Calculated properties

Crystal; Symmetry; Case; Theory; Remark; Result; measured
ScPt7P2; I4/mmm; -; DFT-r2SCAN; -; "shear modulus 64.3 GPa; Young's modulus 176 GPa; Poisson ratio 0.37; density 15.7 g/cm³; hydrostatic bulk modulus 219 GPa; universal anisotropy index 0.58"; -
Cd3Zn3S2Te4; P3m1; +3.38% shear strain between [1-100] and [0001]; PET-OMAD-S (machine-learned potential); -; lowest optical phonon at the zone centre (negative if imaginary) 20.41 cm⁻¹; -
BaMg2Bi2; P-3m1; (10-10)-oriented surface, terminated by half a layer of Ba over MgBi; r2SCAN+rVV10; -; surface energy 0.69 J/m2; -
haradaite (SrVSi2O7); -; sulfur on the oxygen site (S_{O}) (site 4 of 4), substitution level 1/28; DFT-r2SCAN; -; "net spin moment of the cell 4 μB; largest spin moment on one atom 0.782 μB"; -
Pb2(HF2)F3; Cmcm; -; r2SCAN+rVV10; -; "hole mass (along a) 1.3 m_e; hole mass (along c) 1.7 m_e; hole mass (along b) 4.3 m_e"; -
KPO3NH3; P2_1/c; -; r2SCAN shifted to the HSE06 gap; -; "refractive index at long wavelengths 1.52; electronic permittivity 2.30; refractive index at 589 nm 1.53; birefringence at long wavelengths 0.041; birefringence at 589 nm 0.042; Abbe number 77"; -
MnFeAl; P4/nmm; -; DFT-r2SCAN; -; "plasma frequency 3.76 eV; rms Fermi velocity 3.93 ×10⁵ m/s; resistivity times mean free path 16.4 ×10⁻¹⁶ Ω m²; lowest plasma frequency 2.48 eV; highest plasma frequency 4.26 eV; resistivity times mean free path along best axis 13.8 ×10⁻¹⁶ Ω m²"; -
Ni2Be; I4/mmm; -; DFT-PBEsol; -; bulk modulus 211 GPa; -
ilmenite-type MgGeO3; R-3; O vacancy; r2SCAN with HSE06 band edges; -; "unpaired electrons (charge +2) 0.00; unpaired electrons (charge +1) 1; unpaired electrons (charge 0) 0.00; unpaired electrons (charge -1) 1"; -
SiP; P-3m1; -; DFT-HSE06; -; "calculated least direct gap 2.98 eV; density 2.11 g/cm³"; SiP (Cmc21): band gap = 1.71 eV, density = 2.4 g/cm³ (powder)
Mn6N; P-31m; (0001) plane strained biaxially by +1.6%, remaining dimensions unchanged; DFT-r2SCAN; -; lowest optical phonon at the zone centre (negative if imaginary) 167.2 cm⁻¹; -
ScI3; R-3; zirconium on the scandium site (Zr_{Sc}); r2SCAN+rVV10 with HSE06 band edges; -; "zero phonon line (hole capture at charge 0) 1.92 eV; relaxation energy (hole capture at charge 0) 0.42 eV; mean phonon energy (hole capture at charge 0) 21 meV; lower bound on the Huang Rhys factor (hole capture at charge 0) 20.3; classical barrier to nonradiative capture (hole capture at charge 0) 1.32 eV; emission peak if radiative (hole capture at charge 0) 1.49 eV"; -
Ta3SIBr6; P3m1; -; r2SCAN+rVV10; -; "hole mass (in the ab plane) 6.0 m_e; hole mass (along c) 7.2 m_e"; -
usovite-type Ba2CaCuCr2F14; -; -; r2SCAN+U; -; "site moments (Cu) -0.80 μB; site moments (Cr) 2.38 μB"; -
Sc8Zn2In; C2/m; -; DFT-r2SCAN; -; "magnetisation 0.017 T; spin polarisation at Fermi level 1 %"; -
tetragonal BaTiO3; P4mm; lanthanum on the titanium site (La_{Ti}); DFT-HSE06; "further charges may be stable; By its imaginary polar vibration the perfect crystal would distort at 0 K, and these numbers are for the undistorted form"; "transition level above valence band (0/-1) 0.35 eV; transition level below conduction band (0/-1) 3.00 eV"; -
3R-Lu2CCl2; -; -; r2SCAN + spin-orbit coupling; The undoped crystal's own electrons and holes change the coefficient by 10 μV/K or more up to 10¹⁹ per cm³ at 900 K, and the second set's often at heavier doping and lower temperature too. Those values hang on the gap, and on giving electrons and holes the same relaxation time. r2SCAN usually makes a gap too narrow. HSE06 gives these bands a gap of 1.68 eV; "undoped Seebeck coefficient (a, 600 K) -685 μV/K; undoped Seebeck coefficient (a, 900 K) -448 μV/K"; -
Ti7Zn3; C2/m; -; DFT-r2SCAN; -; "plasma frequency 1.82 eV; rms Fermi velocity 1.72 ×10⁵ m/s; resistivity times mean free path 27.8 ×10⁻¹⁶ Ω m²; lowest plasma frequency 1.30 eV; highest plasma frequency 2.09 eV; resistivity times mean free path along best axis 21.4 ×10⁻¹⁶ Ω m²"; -
CsCu2PtCl8; R-3; -; r2SCAN+U+rVV10; -; magnetic moment 0.08 μB/atom; -
Zn3(OH)2F4; Pnnm; -; DFT-r2SCAN; -; "energy above hull 4 meV/atom; cohesive energy 3.68 eV/atom; density 4.66 g/cm³"; -
Li2MgSi; P-43m; -; DFT-HSE06; -; calculated band gap 0.49 eV; -
ZnCoF5; C2/c; -; r2SCAN+U; elastically unstable; "elastic constant (C44) -2.6 GPa; elastic constant (C55) 57.3 GPa; elastic constant (C66) 11.4 GPa; elastic constant (C15) 44.2 GPa; elastic constant (C25) -23.3 GPa; elastic constant (C35) -12.1 GPa"; -
In8BiAs7; F-43m; -; r2SCAN+rVV10; -; "shear modulus 26 GPa; Young's modulus 68 GPa"; -
Sr2Pt4Sn3Bi; P-4m2; -; DFT-r2SCAN; -; "mean Bader charge (Sr) 1.46 e; mean Bader charge (Pt) -1.20 e; mean Bader charge (Sn) 0.53 e; mean Bader charge (Bi) 0.30 e"; -